Computed values

| Compound | Space group | Case | Theory | Remark | Result | observed |
|---|---|---|---|---|---|---|
| RbNaTiTe3 | Cmcm | - | HSE06 | - | calculated E_g (direct) 1.33 eV | - |
| NbTiCN | P3m1 | - | r²SCAN | - | (ρλ)_avg over directions 12.99 10⁻¹⁶ Ω m²; ρ_0λ within the basal plane 13.95 10⁻¹⁶ Ω m²; ρ × λ parallel to the c axis 11.42 10⁻¹⁶ Ω m²; ν_H 0.252; longitudinal wave velocity of the polycrystalline aggregate 8.784 km s⁻¹; transverse acoustic velocity v_T in polycrystalline form 5.059 km s⁻¹ | NbTiCN (alloy, Fm-3m): Poisson's ratio = 0.22 (sound velocity) |
| TlAl2AsO6 | P312 | - | r2SCAN+rVV10 | - | ρ 5.21 g/cm3; formation energy with respect to competing phases 79 meV/atom; crystal binding energy relative to isolated atoms 5.26 eV atom⁻¹ | - |
| ZrNi2Ga | Fm-3m | constrained to the TiNi2Ga lattice | LDA | - | mean density of states in a window of roughly ±0.2 eV centred on E_F 0.721 states/eV per atom; mean Fermi velocity ⟨v_F⟩ 3.493 10⁵ m/s; G_VRH 58.41 GPa; Young's modulus E in the Hill approximation 164.4 GPa; elastic stiffness constant C11 358.6 GPa; elastic stiffness constant C12 265.8 GPa | - |
| NiOsAl2 | P4/mmm | - | rSCAN | doubtful: the cell and its end members may not have kept one structure | formation energy referenced to the Pm-3m phases of OsAl and NiAl -63.95 meV/atom | - |
| Sr3Nb2O7 | I4/mmm | - | r2SCAN+rVV10 | - | total magnetic moment per atom 0.00 μB/atom | - |
| CoTi2S4 | C2/m | - | r²SCAN | - | cell volume per atom 16.3 Å³ per atom | - |
| ScLiGe | P63mc | - | PBEsol | without LO-TO splitting | highest optical phonon frequency at Γ 505 cm^-1 | - |
| Cs2CuHgO3 | Imma | - | r²SCAN | - | total magnetic moment per atom 0.01 μB/atom | - |
| CuAu-ordered Ga2PAs | P-4m2 | +1.5% biaxial strain in the (001) plane | GFN1-xTB (tight binding) | - | cell volume per atom 23.5 Å³ per atom | - |
| CaCo2PtO6 | Cmcm | temperature: 300 | Boltzmann equation in r2SCAN | - | r2SCAN BTE lattice thermal conductivity at 300 K, averaged over x, y and z 24.65 W/m-K; fraction of the phonon thermal conductivity carried by interband tunneling at 300 K (r2SCAN BTE) 1 % | - |
| NaAlO2 | I-42d | - | r2SCAN, for one domain at 0 K | - | magnitude of d_33 along [001] 0.0 pC/N | - |